Calculated properties

We ran r2SCAN on Zr3CdAl (Cmcm) and found that its calculated bandgap is 0.00 eV.
When monoclinic ScTi3N5 (Cm) is calculated with r2SCAN, the calculated bandgap is 1.44 eV.
When monoclinic Cs2Ba3I8 (C2) is calculated with r2SCAN+rVV10, the net magnetic moment μ is 0.00 μB per atom.
We ran PBEsol on rhombohedral TiSiC2 (R3m) (+1.5% biaxial strain in the (0001) plane, other dimensions held) and found that its calculated bandgap is 1.25 eV.
We ran r2SCAN, of the electrons alone, at long wavelengths on tetragonal MgAl2SiAs4 (I-4) and found that its birefringence is 0.009 and its refr. index is 2.932.
In the lab, CrSBr (Pmmn) shows an ordered moment of 3.09 μB (orthorhombic FeOCl-type, for Cr, 1.8 K, neutron powder diffraction). When orthorhombic CrSBr (Pmmn) is calculated with r2SCAN+rVV10, the highest spin moment of any atom is 3.049 μ_B.
When tetragonal Al2CO (P-4m2) is calculated with HSE06+D3, the cell volume per atom is 10.8 Å^3/atom.
We ran PBE+D3(BJ) on a sheet of orthorhombic SnO (Pmn21) (2 layers) and found that its cleavage energy E_cl is 0.41 J m⁻².
We ran r2SCAN+U+rVV10 on Mn4NBr5 (I-4) and found that its net magnetic moment μ is 0.00 μB per atom.
We ran Boltzmann equation in PET-MAD, on a structure that the potential relaxed and DFT didn't on rhombohedral Li2CrO4 (R-3) (temperature: 300) and found that its MLIP-BTE fraction of phonon thermal conductivity arising from intermode tunneling at 300 K is 17 %, its four-phonon scattering fraction for heat-carrying phonons at 300 K (BTE, MLIP) is 16 % and its phonon mean free path at 50% cumulative lattice thermal conductivity at 300 K (BTE, machine-learning potential) is 32.5 nm.
We ran PBE+D3(BJ) on a sheet of CuAl2S4 (two layers, parallel, S over a deeper S) and found that its near-Fermi-level density of states (DOS, window half-width ≈ 0.2 eV) is 0.310 states/eV per atom and its interlayer binding energy of the bilayer is 0.777 J m⁻².
When triclinic BeGaAsTe (P1) (gap: HSE06, wavelength: 589, thickness: 500) is calculated with r2SCAN with independent particles and HSE06's gap, at long wavelengths, the static refractive index in the independent-particle approximation is 2.95 and the independent-particle birefringence Δn in the long-wavelength limit is 0.038.